Simulation summary

tetragonal Sr2MnO3I [P4/nmm] by r²SCAN+rVV10 => exfoliation energy (E_exf) 17.2 meV Å⁻²
gallium arsenide (GaAs), W_Ga by r²SCAN with HSE06 band edges => zero-phonon line for hole capture in charge state 0 0.88 eV, reorganisation energy λ for hole capture by a centre of charge 0 0.08 eV, luminescence peak if a centre of charge 0 captures a hole radiatively 0.79 eV, emission bandwidth at room temperature for hole capture by a center of charge 0 0.16 eV
tetragonal intermetallic LaAu5 [P4/mmm] by DFT (r2SCAN) => D(E) averaged from about 0.2 eV below to about 0.2 eV above E_F 0.325 states/eV per atom, Drude plasma energy ħω_p averaged over directions 4.942 eV, ħω_p,ab 4.846 eV, c-axis Drude plasma frequency 5.130 eV, ρ × λ (directional average) 15.92 10⁻¹⁶ Ω m², (ρλ)_ab 16.67 10⁻¹⁶ Ω m²
cubic intermetallic Mn2CoZn [Fm-3m] by DFT (r2SCAN) => formation enthalpy -0.1 eV/atom
trigonal sodium indium telluride (NaIn5Te6) [P-3m1] by r²SCAN+rVV10 => magnetic moment 0.0 μB/atom
YScMo2C3 [Cm] by DFT (r2SCAN) => minimum Mo–C interatomic distance 2.01 angstrom, minimum Sc–C interatomic distance 2.31 angstrom, minimum Y–C interatomic distance 2.36 angstrom
Cu2In5 [C2/m] by DFT (PBEsol) => unit cell dimension a 5.587 angstrom, unit cell dimension b 3.339 angstrom, lattice parameter c 15.97 angstrom, density 7.923 g/cm^3, avg. NN distance r_NN 2.852 angstrom, lattice angle β of the conventional cell 99.43 deg
orthorhombic yttrium gold silicide (Y5Au2Si2) [Cmce] by DFT (r2SCAN) => volume-normalized absorption cross section of a small nanosphere in water (400–700 nm) 21 μm²/μm³, volume-normalized absorption cross section of a small nanosphere in water (700–1350 nm) 7.1 μm²/μm³
monoclinic InAsS [P21/m] by r²SCAN + spin-orbit coupling (remark: The undoped crystal's own electrons and holes change the coefficient by 10 μV/K or more up to 10²⁰ per cm³ at 300 K, up to 10²⁰ at 600 K and up to 10²⁰ at 900 K, and the second set's often at heavier doping and lower temperature too. Those values, of which some even have their sign reversed, hang on the overlap, and on giving electrons and holes the same relaxation time. r2SCAN can close a real gap. HSE06 gives these bands no gap) => intrinsic thermopower at 900 K -16 uV/K
monoclinic scandium indium fluoride (ScInF4) [C2/c], V_F, 8f lattice site located at 0.11, 0.1, 0.94 by r²SCAN with HSE06 band edges (remark: further charges may be stable) => zero-phonon line for hole capture in charge state 0 2.01 eV, reorganisation energy λ for hole capture by a centre of charge 0 1.05 eV, avg. phonon energy (h⁺ capture at q = 0) 29 meV, classical NMP hole-capture barrier (initial charge state 0) 0.22 eV, luminescence peak if a centre of charge 0 captures a hole radiatively 0.96 eV, emission bandwidth at room temperature for hole capture by a center of charge 0 0.58 eV
Ca3CdN [Pm-3m] by DFT (r2SCAN) => average atomic basin volume of calcium from Bader analysis 15.3 Å³, average atomic basin volume of cadmium from Bader analysis 51.8 Å³, average atomic basin volume of nitrogen from Bader analysis 21.5 Å³
rhombohedral TaBS [R-3m] by r²SCAN+D3(BJ) => formation enthalpy -1.1 eV/atom
K2FeGe3Se8 [P21] by DFT (PBE) (remark: in its own antiferromagnetic order) => magnetic moment 0.0 μB/atom
Y5Si3 [P63/mcm], at 600 K by DFT (r2SCAN) => cubic-to-harmonic force ratio in percent at classical thermal displacements 21, four-phonon share of heat-carrying phonon scattering in per cent 14, percentage of lattice thermal conductivity from wave-like tunnelling 10
MnTiN2 [Pna21] by DFT (r2SCAN) => magnetic moment 0.0 μB/atom
cubic silver rhodium telluride (AgRh2Te4) [Fd-3m] by r²SCAN+rVV10 => N(E_F) 0.41 per eV per atom
orthorhombic intermetallic Mn2Ni [Pnma] by r²SCAN+DMFT at 600 K with a fixed double counting, paramagnetic, from the conductivity under 0.5 eV => DMFT plasma energy from the partial conductivity sum rule with a cutoff of 0.5 eV 4.05 eV
monoclinic scandium gallium nitride (Sc5GaN6) [Cm] by r²SCAN+D3(BJ)-ATM (remark: doubtful) => electron band mass 0.94 m_e
hexagonal Ca3BN3 [P63/m] by hybrid DFT (HSE06) => volume 14 Å³ per atom; vs experimental value: Ca3BN3 (P4/mmm): volume 14.78 Å³/atom (diffraction)
ZnPb3Sn2Te6 [C2/m] by hybrid DFT (HSE06) (remark: doubtful: it includes the strain energy of another functional's geometry) => formation enthalpy -0.3 eV/atom
Ba2Cu(BO3)2 [C2/m], at 300 K by DFT (r2SCAN) => cutoff frequency for 50% of the phonon heat transport in 100 nm grains 70 cm⁻¹, cutoff frequency for 90% of the phonon heat transport in 100 nm grains 207 cm⁻¹
CuZnAs [P63mc] by hybrid DFT (HSE06) (remark: doubtful) => theoretical bandgap energy 0.3 eV
Fr2TlAs [Amm2] by r²SCAN+rVV10 => n-type DOS effective mass 0.94 m_e, N_C (300 K) 2.3e+19 per cm³, energy separation to the next conduction band 1.33 eV, hole mass 2.2 m_e, hole density-of-states effective mass 3.7 m_e, effective valence band density of states (300 K) 1.8e+20 per cm³
BeTe(001) covered by Ga by r²SCAN with HSE06 band edges (remark: this method failed a lab check: a barrier's change between two contacts on one III–V crystal; this method failed a lab check: a barrier's change between two nitrides or other such compounds on Si or Ge) => Φ_Bn 1.64 eV, Φ_Bp 0.766 eV
tetragonal francium strontium fluoride (Fr2SrF4) [I4/mmm] by hybrid DFT (HSE06) => theoretical smallest valence-to-conduction band separation at the same k-point 7.17 eV, theoretical E_g^SOC 6.88 eV, theoretical minimum vertical band gap in the presence of SOC 7.02 eV
tetragonal barium samarium platinum oxide (BaSm2PtO5) [P4/mbm] by DFT (r2SCAN) => Ba RMS displacement per axis at 0 K 0.038 angstrom, Sm RMS displacement per axis at 0 K 0.031 angstrom, Pt RMS displacement per axis at 0 K 0.027 angstrom, O RMS displacement per axis at 0 K 0.060 angstrom
triclinic IBr3 [P-1] by PET-OMAD-S+D3(BJ) (machine-learned potential) => volume 31 Å³ per atom
MoSi2(110)/single-layer PtS2 by r²SCAN+rVV10 with HSE06 band edges (remark: this method failed a lab check: a barrier's change between two contacts, against spectra) => Φ_Bn 1.03 eV, Φ_Bp 1.62 eV
tetragonal yttrium nickel gallium silicide (Y2Ni3GaSi4) [P-4m2] by DFT (r2SCAN) => resistivity × MFP, worst axis 38.5 ×10⁻¹⁶ Ω m²
rhombohedral AgFe(CO3)2 [R-3] by r²SCAN+U => oxygen electric field gradient (V_zz) 12.1 ×10²¹ V/m², EFG asymmetry parameter η at the O site 0.94, magnitude of e²qQ/h at the O site 7.49 MHz, max. NQR freq. (O) 2.00 MHz
tetragonal palladium arsenide (Pd4As) [P-421c] by DFT (r2SCAN) => incompressibility 163 GPa
rhombohedral intermetallic ZnAl(0001) surface [R-3m], slab: large by DFT (r2SCAN) => E_ad of Cl using r²SCAN -1.26 eV